compound  symmetry  system  functional  remark  result  lab value
AgCd2GaS4  No. 31  -  revPBE  -  calculated minimum direct band gap 1.08 eV  band gap 2.15 eV (300 K)
melt-quenched amorphous Al13.9Si12.7La10.9O62.5  -  -  r²SCAN+rVV10  a learned potential made the glass  minimum thermal conductivity at 300 K (Cahill-Pohl model) 0.99 W/(m·K); Cahill-Pohl lower limit to the thermal conductivity at high T 1.1 W/(m·K); longitudinal speed of sound 5.54 km s⁻¹; S-wave velocity 2.89 km s⁻¹  -
Ba2ScPd7P3  No. 119  -  r²SCAN  -  volume 18.9 Å^3/atom  -
Li3PaS4  No. 13  Mo dopant on a Pa site  the study of a defect (r²SCAN, along one configuration coordinate)  -  FWHM of the defect emission band at 300 K 0.41 eV; Huang–Rhys parameter S of the defect center 14.5  -
ScPd6Sb2  No. 12  -  r²SCAN  -  ε2 at 0.5 eV excluding the intraband (Drude) term 58; ε2 at 0.75 eV excluding the intraband (Drude) term 46; ε2 at 1 eV excluding the intraband (Drude) term 37; ε2 at 1.25 eV excluding the intraband (Drude) term 27; ε2 at 1.5 eV excluding the intraband (Drude) term 19; ε2 at 2 eV excluding the intraband (Drude) term 15  -
V5Si  No. 65  at 5 GPa  r²SCAN  -  N(E) within ~0.2 eV of EF 0.813 states/eV per atom  -
OsIr2  Cmcm  (001) surface  RPBE  -  RPBE molecular adsorption energy of N2 -0.39 eV  -
Sr3TeS2  No. 71  -  r²SCAN+rVV10  -  me* 0.41 m_0  -
Pm-3m LaCd(100) on P42/nmc ZrO2(001)  -  -  r²SCAN+rVV10  this method failed a lab check: work of separation  interfacial work of separation 1.66 J m⁻²  -
Cr8Ir  No. 139  -  r²SCAN  -  absolute local spin moment on Cr including SOC 2.52 μB; absolute local spin moment on Ir including SOC 0.16 μB  -
Sn2O(SO4)  No. 114  In dopant on a Sn site, 8e (0.02, 0.29, 0.76)  r²SCAN with HSE06 band edges  -  ZPL position for electron capture by a center of charge 0 2.89 eV; E_rel (e⁻ capture at q = 0) 1.57 eV; mean energy of the phonons coupled to electron capture by a center of charge 0 50 meV; classical ΔEb for nonradiative electron capture at charge 0 0.28 eV; PL peak position for radiative electron capture by the 0 charge state 1.33 eV; FWHM at 300 K of the luminescence from electron capture by a centre of charge 0 0.76 eV  -
Sr3Ni3Ga4  R3m  -  r²SCAN+DMFT at 600 K with a fixed double counting  -  magnetic-ion contribution to the states at the poorer edge of the DMFT gap (0 if there is no gap or a wide band sets it) 0.00 %  -
BaLaGa2O6  Fm-3m  -  r²SCAN  -  volume 12.2 Å^3/atom  -
alpha-PbO2-type MgF2  -  -  r²SCAN+U  -  formation energy -3.84 eV/atom  MgF2 (P42/mnm): formation enthalpy -263.5 kcal/mol, or -3.809 eV/atom (single crystal, 298 K)
LiF(100) (Fm-3m)/Ba3V2O8(01-15) (R-3m) heterostructure  -  -  r²SCAN+rVV10 with HSE06 band edges  -  valence-band offset (film minus the substrate) -2.35 eV; conduction-band offset (film minus the substrate) 4.16 eV  -
TlPbUCl6  P-31c  -  r²SCAN+U  -  formation energy -1.71 eV/atom  -